Cl6 In1 Pa1 Rb1 in P-31c, trigonal was studied in r2SCAN+rVV10, where its m$_e$* in the ab plane equals 17 m0 and its electron effective mass along c equals 14 m0.
Within HSE06 + spin-orbit coupling, electron carriers in Al1 Bi1 Pd2 Zr2 in I-42d, tetragonal is found to have a Seebeck coefficient α for a doping density of 1e+18/cm³ at 900 K of -282 uV/K, a Seebeck coefficient α for a doping density of 1e+19/cm³ at 900 K of -414 uV/K, a Seebeck coefficient α for a doping density of 1e+20/cm³ at 900 K of -281 uV/K and a Seebeck coefficient α for a doping density of 1e+21/cm³ at 900 K of -116 uV/K.
PdMnO2 in R-3m (on the lattice of PdCoO2) was studied in PBEsol (remark: doubtful), where its lowest q = 0 optical phonon frequency ν$_{opt}$ (minus sign if imaginary) equals 148.3 cm⁻¹.
Within LDA, Al3 As1 P2 in Imm2, orthorhombic (at 2 GPa) is found to have a theoretical energy gap of 1.32 eV.
a bilayer with PbO on top of In2Se3-down was studied in HSE06 with r2SCAN's spin-orbit shift, where its theoretical band gap of In$_2$Se$_3$-down equals 1.50 eV and its theoretical band gap of PbO equals 3.56 eV.
Within r2SCAN, Al2 Fe1 Rh1 in P4/mmm, tetragonal is found to have a ρ of 6.85 g/cm3, a decomposition energy ΔE$_d$ (compound minus competing phases) of 45 meV/atom, a cohesive energy per atom of 4.98 eV per atom and a DOS at the Fermi level of 0.40 per eV per atom.
Within r2SCAN + spin-orbit coupling, Bi1 S3 Sb1 in Pnma, orthorhombic is found to have a r2SCAN band gap with spin-orbit coupling of 1.08 eV.
Ag2 Hg1 S2 Sn1 Te2 in Fmm2, orthorhombic was studied in r2SCAN+rVV10 (remark: has imaginary modes; without LO-TO splitting), where its top zone-centre optical mode equals 300 cm⁻¹.
As2 Co2 Pd5 Tl1 in I4/mmm, tetragonal was studied in r2SCAN, where its ρ equals 10.79 g/cm3, its decomposition energy ΔE$_d$ (compound minus competing phases) equals 74 meV/atom, its cohesive energy per atom equals 4.01 eV per atom and its DOS at the Fermi level equals 0.41 per eV per atom.
MgSc2VO6 in P1 was studied in r2SCAN+U and HSE06, where its longitudinal e$_{max}$ equals 1.80 C/m², its largest longitudinal piezoelectric modulus d equals 7.6 pC/N, its largest shear piezoelectric strain coefficient equals 9.5 pC/N, its magnitude of d$_h$ equals 7.5 pC/N, its max. longitudinal piezo voltage constant g equals 36.5 mV m/N and its (k_t²)_max equals 6.5 %.
Ca2 In3 Mg1 Rh2 in Cm, monoclinic was studied in r2SCAN, where its shear modulus G equals 28.2 GPa, its Young modulus equals 73.8 GPa, its Poisson's ratio equals 0.31, its ρ equals 6.13 g/cm3, its incompressibility K equals 62.5 GPa and its A$_U$ equals 1.1.
Within r2SCAN+rVV10 with HSE06 band edges, P4$_2$/nmc HfO$_2$(001) deposited on Pm-3m BaSnO$_3$(100) is found to have a valence band discontinuity ΔE$_v$ (positive if higher in HfO$_2$) of -0.95 eV and a conduction band discontinuity ΔE$_c$ (positive if higher in HfO$_2$) of 2.77 eV.
Fm-3m NaCl(100) on P21/c NdS2(100) was studied in r2SCAN+rVV10 with HSE06 band edges (remark: 4f levels left out), where its valence band discontinuity ΔE$_v$ (positive if higher in NaCl) equals -3.20 eV and its conduction band discontinuity ΔE$_c$ (positive if higher in NaCl) equals 2.47 eV.
Ac1 I1 Pd1 in R-3m, rhombohedral was studied in r2SCAN+rVV10, where its smallest palladium–palladium separation d$_{min}$ equals 2.69 Å, its nearest-neighbour bond length d(Pd–Ac) equals 3.11 Å and its nearest-neighbour bond length d(Ac–I) equals 3.44 Å.
Within HSE12, LuCoC2 in Amm2 (+0.75% shear strain between [001] and [010]) is found to have a lowest q = 0 optical phonon frequency ν$_{opt}$ (minus sign if imaginary) of 158.8 cm⁻¹.
Within PBE+D3, Li1 N3 in C2/m, monoclinic is found to have a C$_{33}$ of 156 GPa, a C$_{44}$ of 2.7 GPa and a C$_{66}$ of 20.3 GPa.
Within r2SCAN, C2 Li2 in Immm, orthorhombic is found to have an E$_{hull}$ of 11 meV/atom, a cohesive energy per atom of 4.67 eV per atom and a ρ of 1.35 g/cm3. In experiments on it, the density is 1.3 g/cm³ (orthorhombic).
Within r2SCAN, Mg5 Rh1 in C2/m, monoclinic is found to have a nearest-neighbour bond length d(Mg–Rh) of 2.66 Å and a smallest magnesium–magnesium separation d$_{min}$ of 2.96 Å.
Within r2SCAN+rVV10, Fm-3m HfO$_2$(111) covered by P6$_3$/mmc Zn(0001) is found to have a shortest nearest-neighbor distance across the interface of 2.07 Å and an interface dipole of 0.57 eV.
Mg1 Sr3 in P4/mmm, tetragonal was studied in r2SCAN, where its bulk modulus K equals 15 GPa.
Within r2SCAN, Ag2 Cs1 F7 Hg2 in I4/mmm, tetragonal is found to have an interband ε$_2$ at 0.5 eV of 0.00, an interband ε$_2$ at 0.75 eV of 0.00, an interband ε$_2$ at 1 eV of 0.00, an interband ε$_2$ at 1.25 eV of 0.06, an interband ε$_2$ at 1.5 eV of 0.31 and an interband ε$_2$ at 2 eV of 0.40.
HfIr3 in Pm-3m was studied in r2SCAN (remark: without LO-TO splitting), where its top zone-centre optical mode equals 175 cm⁻¹.
Dy2 O2 Te1 in I4/mmm, tetragonal was studied in r2SCAN, where its phonon frequency ω of the mode with the highest Raman intensity equals 527 cm⁻¹ and its average electronic permittivity ε$_{el}$ equals 6.35.
La on the Hg site (La$_\text{Hg}$) in Hg3 S4 Zn1 in P-43m, cubic (in the growth environment that most promotes this defect) was studied in r2SCAN+rVV10 with HSE06 band edges, where its ΔH$_f$ (E$_F$ = E$_{VBM}$ + E$_g$/2) equals 0.88 eV.
Within HSE06, CrHPO$_3$·2H$_2$O in P2$_1$2$_1$2$_1$, orthorhombic is found to have a high-frequency relative permittivity of 2.51, a refractive index of 1.59, a refractive index anisotropy (Δn) of 0.007, an optical reflectivity at photon energies below E$_g$ of 0.051 and an electronic contribution to the polarizability of 9.32 Å³ per formula unit.
Within r2SCAN, Ba2 Cu1 O6 W1 in I4/mmm, tetragonal (temp. 300 K) is found to have a frequency ω at which the normalized cumulative κ$_L$ of 100 nm grains reaches 50% of 96 cm⁻¹ and a frequency ω at which the normalized cumulative κ$_L$ of 100 nm grains reaches 90% of 339 cm⁻¹.
Within LDA, Ag1 Pt2 in Cmcm, orthorhombic is found to have a theoretical energy gap of 0.00 eV.
The (010) surface of Bi2Mo3O12 in P21/c (ending in O over 5 O) was studied in r2SCAN, where its surface energy σ equals 0.28 J/m².
Within r2SCAN+rVV10, C$_{12}$H$_{15}$NO in P2$_1$, monoclinic is found to have an elastic constant C$_{46}$ of -0.7 GPa.
Within r2SCAN+rVV10, Ga2 S3 in R-3m, rhombohedral is found to have a theoretical volume deformation potential of the minimum direct band gap of 1.50 eV and an incompressibility K of 35.6 GPa. Experiment gives Ga2 S3 (Cc) a bulk modulus of 49 GPa (powder, high-pressure X-ray diffraction data of Lai et al.).
Within r2SCAN, LaFeCN in P4/nmm (at 10 GPa) is found to have a (V − V$_0$)/V$_0$ of -4.566 %.
Ba1 Br8 Cd1 Pb2 in P2/m, monoclinic was studied in r2SCAN+rVV10, where its electric field gradient (EFG) V$_{zz}$ at barium nuclei equals 6.21 ×10²¹ V/m², its barium electric field gradient (EFG) asymmetry parameter equals 0.62, its magnitude of C$_Q$(Ba) equals 35.4 MHz, its highest Ba NQR frequency equals 18.8 MHz, its electric field gradient (EFG) V$_{zz}$ at lead nuclei equals 4.14 ×10²¹ V/m² and its lead electric field gradient (EFG) asymmetry parameter equals 0.85.